| Crystal | Symmetry | System | measured | Method | Remark | Result |
|---|---|---|---|---|---|---|
| Ge1 Li2 Se3 | Imm2, no. 44 | - | - | PBEsol | - | hole conductivity effective mass (directional harmonic mean) 0.899 mₑ |
| Ba5 In1 | P4/mmm, no. 123 | - | - | MACE-MPA-0 (machine-learned potential) | - | bulk modulus B0 13 GPa |
| Ag2 Au1 Te5 | C2/m, no. 12 | - | - | r2SCAN+rVV10 | metallic, and in good metals electrons carry most of the heat | ratio of bulk to shear moduli (K/G) 2.98; compressional wave velocity 3.30 km s⁻¹; shear wave velocity 1.59 km s⁻¹; vm 1.78 km s⁻¹; Debye temperature TD 178 K; amorphous limit of the lattice thermal conductivity 0.41 W/(m K) |
| Y6P3TeS2 | C2/m | - | - | r2SCAN | - | electronic density of states N(EF) with SO coupling 0.33 per eV per atom |
| a-Si19.5Al12.5Li7O61.1 | - | - | - | r2SCAN+rVV10 | a learned potential made the glass | ρ 2.426 g/cm3; Young's modulus E 75.280 GPa; average cation coordination 4.021; average bond length 1.740 angstrom; formation energy -2.983 eV atom⁻¹ |
| F6 Ga1 K2 Li1 | Fm-3m, no. 225 | Li on the Ga site | - | DD-RSH-CAM | - | charge-state transition level (-1/-2) referenced to the VBM 5.59 eV; charge-state transition level (-1/-2) under the CBM 7.86 eV |
| Mg1 Se4 Sn1 Sr1 | Fdd2, no. 43 | - | - | r2SCANh | - | calculated smallest direct band-gap energy Eg,dir 3.02 eV |
| Ga1 Hf2 Sb3 | P-4m2, no. 115 | - | - | r2SCAN | - | main component Vzz of the EFG tensor at Hf 4.06 ×10²¹ V/m²; quadrupole asymmetry parameter for hafnium 0.84; absolute value of eQV_zz/h at the hafnium nucleus 331 MHz; Hf NQR frequency ν_NQR (highest line) 65.5 MHz; main component Vzz of the EFG tensor at Ga -11.0 ×10²¹ V/m²; quadrupole asymmetry parameter for gallium 0.00 |
| Ru1 Te2 | Pa-3, no. 205 | nonmagnetic calculation | Ru1 Te2 (Pa-3): volume 21.75 Å³/atom (diffraction) | r2SCAN+rVV10 | - | volume 22.0 A^3/atom |
| Au2 Cu3 Zn3 | Pmmn, no. 59 | 2/2 SL | - | PBEsol | - | volume 13.7 A^3/atom |
| Au11 Sc3 | Immm, no. 71 | - | - | r2SCAN | - | free-carrier plasma energy without interband screening 4.09 eV; minimum unscreened plasma energy over polarizations 3.84 eV; lowest plasmon excitation energy 10.27 eV; plasmonic FOM (−Re ε/Im ε) at 633 nm 0.43; percentage of solar radiation absorbed by an opaque slab 37 %; visible transmittance T_vis at a film thickness of 10 nm 35 % |
| C2 Cu1 Ga1 Ti4 | P-6m2, no. 187 | - | - | r2SCAN | - | volume-specific absorption cross-section σ_abs/V of a small sphere in H₂O (400–700 nm) 13 μm²/μm³; volume-specific absorption cross-section σ_abs/V of a small sphere in H₂O (700–1350 nm) 6.6 μm²/μm³ |